Computed values

At the r2SCAN level, Ti5Sb3 [P63/mcm] shows a maximum local moment m_max of 0.49 Bohr magnetons, a saturation magnetization of 0.13 T, an absolute value of the spin polarization at E_F of 28 % and a lowest energy among non-FM spin configurations, referenced to FM of 5 meV per magnetic atom.
At the r2SCAN level, ScPtNiSn(110) surface [F-43m, #216] (film 9.0 angstroms in thickness) shows an average DOS within approximately ±0.2 eV of the Fermi level of 0.619 states/eV per atom.
According to PET-OMat-S (machine-learned potential), CuAl2-type Ta2Ni [I4/mcm, #140] (remark: without LO-TO splitting) has an ω_max(Γ) of 322 1/cm.
At the Stillinger-Weber (force field) level, Zn3Hg4STe6 [R3m, #160] shows a bulk modulus B of 48 GPa.
According to r2SCAN, Sr2Pd2Si [Fdd2, #43] has a shear modulus of 25.2 GPa, a Young's modulus E of 66.2 GPa, a Poisson's ratio (μ) of 0.31, a ρ of 5.88 g/cm³, a B of 58.4 GPa and an A_U of 0.33.
According to r2SCAN, V12CuGa3 [Pmmm] has a mean atomic volume of 13.6 Å³/atom.
At the r2SCAN+rVV10 level, Cs3Sr2PaTe6 [C2/m, #12] shows an EFG tensor eigenvalue V_zz for Sr of 1.23 ×10²¹ V/m², an asymmetry parameter η of the Sr EFG tensor of 0.39, a size of the Sr NMR quadrupolar coupling C_Q of 9.10 MHz, a highest-frequency Sr NQR line of 1.50 MHz, an EFG tensor eigenvalue V_zz for Pa of -1.10 ×10²¹ V/m² and an asymmetry parameter η of the Pa EFG tensor of 0.74.
According to r2SCAN, L12 Pu3Ga has a density of states at the Fermi level of 0.62 per eV per atom.
At the r2SCAN level, HfTi2N4 [C2/m, #12] shows a mean atomic volume of 10.3 Å³/atom.
At the r2SCAN level, LaPd3Rh4O12 [Im-3, #204] shows a magnetic moment per atom of 0.04 μB/atom.
In the lab, Sb2S3 (Pnma) shows a volume of 24.25 Å³/atom (diffraction). According to r2SCAN, antimony trisulfide [R-3c, #167] (remark: doubtful: it relaxed to a cell whose proportions differ from the given one's by over 8%) has a mean atomic volume of 28.1 Å³/atom.
At the r2SCAN+U level, NiAl2GeO6 [R3] shows a d ln M/d ln V of 0.00 and a B of 237 GPa.
According to PBEsol+SOC, In substituting for Zn in UNi4Zn [F-43m] (1 in 4) has an average DOS within approximately ±0.4 eV of the Fermi level of 1.297 states/eV per atom.
According to optB88-vdW, Nb5W4Ta [P4/mmm] has an average DOS within approximately ±0.2 eV of the Fermi level of 0.798 states/eV per atom.
At the LDA level, GaAlS3 [R3c, #161] (remark: doubtful) shows an electron effective mass m* of 0.45 m₀.
According to r2SCAN, Sc6Co2Ga [Immm, #71] has an average net Bader charge per Sc atom of 1.17 e, an average net Bader charge per Co atom of -2.33 e and an average net Bader charge per Ga atom of -2.38 e.